| formula | volume of the unit cell, measured |
|---|---|
| S8O (Pca21, Z = 4, diffraction) | 851.9 Å³, or 23.66 Å³ per atom |
| C4H10O2NCl (P21/c, 72 atoms per cell, 123 K, diffraction) | 652.6 Å³, or 9.06 Å³ per atom |
| KNbO3 (perovskite, Pm-3m, 5 atoms per cell, cubic perovskite cell) | 64.96 Å³, or 12.99 Å³ per atom |
| SnSe2 (P-3m1, 3 atoms per cell, diffraction) | 77.23 Å³, or 25.74 Å³ per atom |
| RbN3 (tetragonal F5_2, I4/mcm, 16 atoms per cell) | 299.9 Å³, or 18.74 Å³ per atom |
| RbCl (Fm-3m, Z = 4, 298 K) | 285 Å³, or 35.63 Å³ per atom |
| UReB3 (P63/mmc, Z = 2, diffraction) | 114 Å³, or 11.40 Å³ per atom |
| Be (hcp, P63/mmc, 2 atoms per cell, 298 K) | 16.02 Å³, or 8.01 Å³ per atom |
| EuRh3B2 (CeCo3B2 type, P6/mmm, Z = 1) | 78.95 Å³, or 13.16 Å³ per atom |
| Rb2ZnCl4 (Pnma, 28 atoms per cell, diffraction) | 845.8 Å³, or 30.21 Å³ per atom |
| YH2 (Fm-3m, 12 atoms per cell, powder, minor phase in hydrogen-cycled Mg-Ni-Cu-Y alloy, XRD full-pattern fit) | 140.9 Å³, or 11.74 Å³ per atom |
| Li3AuS2 (Ibam, Z = 4, 153 K, diffraction) | 409 Å³, or 17.04 Å³ per atom |
| MgAg (CsCl type (B2), Pm-3m, 2 atoms per cell) | 36.1 Å³, or 18.05 Å³ per atom |
| NdB4 (tetragonal, P4/mbm, Z = 4) | 213.8 Å³, or 10.69 Å³ per atom |
| CaMgC2O6 (R-3, hexagonal axes, 30 atoms per cell, diffraction) | 321.7 Å³, or 10.72 Å³ per atom |
| MgZn2 (hexagonal, P63/mmc, Z = 4, rod precipitate in Mg alloy) | 199 Å³, or 16.59 Å³ per atom |